| Compound | Space group | Case | Theory | Remark | Result | experiment |
|---|---|---|---|---|---|---|
| Ti3VSiC2 | Cmcm | - | PET-MAD-S 1.6 (machine-learned potential) | - | lowest optical phonon at the zone centre (negative if imaginary) 148.6 cm⁻¹ | - |
| CdCuLiF₆ | P3̄1c | - | r2SCAN | - | nearest neighbours (Cu–F) 1.89 Å; nearest neighbours (Li–F) 1.99 Å; nearest neighbours (Cd–F) 2.24 Å | - |
| SnGaSbSe₅ | P2₁/m | - | r2SCAN+rVV10 | - | density 5.51 g/cm³; energy above competing phases 12 meV/atom; cohesive energy 3.31 eV/atom | - |
| GeAsS | Pnna | at a temperature of 300 K | r2SCAN+rVV10 | - | median speed (heat carriers along the best direction) 2.0 km/s; median lifetime (heat carriers along the best direction) 31 ps | - |
| half-Heusler AgMgSb | - | - | Meep, on r2SCAN | - | wire-grid extinction ratio at 365 nm 39.3 dB; wire-grid transmittance at 365 nm 67 % | - |
| La₂PbBr₈ | C2/m | - | r2SCAN+rVV10 | - | electrons per atom (filled shells, Pb 6s) 2.0; band centre from the valence band top (filled shells, Pb 6s) -6.42 eV; electrons per atom (filled shells, Pb 6p) 1.4; electrons per atom (filled shells, La 5d) 1.6; electrons per atom (filled shells, La 4f) 0.2; band centre from the valence band top (filled shells, La 4f) -1.50 eV | - |
| Ba₂CdO₆H₆ | P2₁/c | - | HSE06 | - | calculated band gap 4.90 eV | - |
| Mg₃BN₃ | P4/mmm | - | HSE06 | - | volume 10.7 Å³ per atom | Mg3BN3 (P63/mmc): volume 12.46 Å³/atom (diffraction) |
| C16H13Cl | P-1 | - | r2SCAN+rVV10 | - | electron effective mass 3.90 electron masses | - |
| cubic LaMg(100) on a TaN(112̄0) (P6̄2m) substrate | - | - | r2SCAN+rVV10 | - | shortest distance across 2.29 Å | - |
| InAu₃Ag₃ | Cm | - | r2SCAN | - | root-mean-square Fermi velocity 12.27 10⁵ m/s | - |
| AlAgSiTe₄ | I4̄ | - | r2SCAN and r2SCAN+rVV10 | signs depend on the cell's orientation | electrons' part of the Pockels coefficient (r41) -3.95 pm/V; electrons' part of the Pockels coefficient (r63) -3.96 pm/V; electrons' part of the Pockels coefficient (r51) 1.52 pm/V; electrons' part of the Pockels coefficient (r13) 1.53 pm/V | - |
| Ca4PuH10 | R-3m | - | r2SCAN | - | absorption of a small sphere in water (400 to 700 nm) 6.2 μm²/μm³; absorption of a small sphere in water (700 to 1350 nm) 5.8 μm²/μm³ | - |
| Ga₃IrSr₂ | P6₃/mmc | - | r2SCAN | - | interband ε2 (0.5 eV) 43; interband ε2 (0.75 eV) 29; interband ε2 (1 eV) 27; interband ε2 (1.25 eV) 23; interband ε2 (1.5 eV) 17; interband ε2 (2 eV) 17 | - |
| BiPd₃P | Imma | - | r2SCAN | - | interband ε2 (3 eV) 13; interband ε2 (5 eV) 6.8 | - |
| Rb2K2AgAuP2 | Pm | +1.5% biaxial strain in the (010) plane | r2SCAN | - | energy relative to the unstrained cell 1.848 meV/atom; mean in-plane stress, positive in tension 0.667 GPa | - |
| Zn3BeSe4 | I-42m | interstitial H, in the growth that favours it most | r2SCAN with HSE06 band edges | - | formation energy with Fermi level at valence band top (charge +1) 0.90 eV; formation energy with Fermi level at valence band top (charge -1) 3.92 eV | - |
| Al₄P₆S₁₈ | C2 | - | r2SCAN+rVV10 | - | nearest neighbours (P–S) 2.00 Å; nearest neighbours (Al–S) 2.42 Å | - |
| CsCOF₃ | P2₁/c | - | r2SCAN | - | elastic constant (C46) 0.0 GPa | - |
| SrLaCuTe2S | Cmcm | - | r2SCAN+rVV10 | - | field gradient Vzz (Te) 16.7 ×10²¹ V/m²; field gradient's asymmetry (Te) 0.52; field gradient Vzz (S) 6.93 ×10²¹ V/m²; field gradient's asymmetry (S) 0.65; quadrupole coupling size (S) 11.6 MHz; highest NQR line (S) 6.21 MHz | - |
| AlTlF₄ | C2/c | conduction-band electrons | HSE06 + SOC | - | Seebeck coefficient at 900 K (doping 1e+18 per cm³) -722 μV/K; Seebeck coefficient at 900 K (doping 1e+19 per cm³) -524 μV/K; Seebeck coefficient at 900 K (doping 1e+20 per cm³) -326 μV/K; Seebeck coefficient at 900 K (doping 1e+21 per cm³) -139 μV/K | - |
| rock salt MgO | - | C diffusing interstitially, q = +4 | RPA+ on r2SCAN's orbitals | this method missed its lab check | migration barrier (in all three dimensions) 2.65 eV | - |
| monoclinic HfO₂ | P2₁/c | nearest-neighbor In_Hf–Liᵢ pair | HSE06 | the host may rearrange around In_Hf(+1) | binding energy (positive if they attract) (Fermi level at the host's own trapped hole's level) 0.01 eV | - |
| K2NiF4-type SnBa₂O₄ | - | - | G0W0 from r2SCAN, before the exciton | - | calculated band gap by G0W0, before the exciton 4.80 eV | - |
| C₁₂H₈Cl₂N₄Ni | P2₁/c | - | r2SCAN+rVV10 | - | shear modulus 5.4 GPa; Young's modulus 14.2 GPa; Poisson ratio 0.32; density 1.77 g/cm³; hydrostatic bulk modulus 10.9 GPa; universal anisotropy index 3.3 | - |
| NiZrP₂ | Pnma | - | r2SCAN | - | quadrupole coupling size (Ni) 8.59 MHz; highest NQR line (Ni) 4.32 MHz | - |
| AlZn₃Zr₂ | P6₃/mmc | - | r2SCAN | - | resistivity times mean free path along worst axis 45.8 ×10⁻¹⁶ Ω m² | - |
| NH₄BePO₄ | Pna2₁ | valence-band holes | r2SCAN + SOC | - | highest power factor over relaxation time (300 K) 9.5 ×10¹⁰ W/(m K² s); highest power factor over relaxation time (600 K) 14 ×10¹⁰ W/(m K² s); highest power factor over relaxation time (900 K) 15 ×10¹⁰ W/(m K² s) | - |
| Cu2ScAlO4 | R-3m | 1 + 1 superlattice | PBEsol | - | extinction coefficient at 193 nm 0.917; long-wavelength refractive index (mean over directions) 2.430 | - |
| rhombohedral NiS(112̄0) on a cubic CrN(100) substrate | - | - | r2SCAN+rVV10 | this method failed a lab check: work of separation | work of separation 1.43 J/m² | - |
| BiInKCs | R3m | at 0.5 gigapascals | MACE-MPA-0+D3(BJ) (machine-learned potential) | - | volume 42.2 Å³ per atom | - |
| Pt₃Nb | P6₃/mmc | - | r2SCAN | - | volume 15.7 Å³ per atom | Pt3Nb (P21/m): volume 15.35 Å³/atom (diffraction) |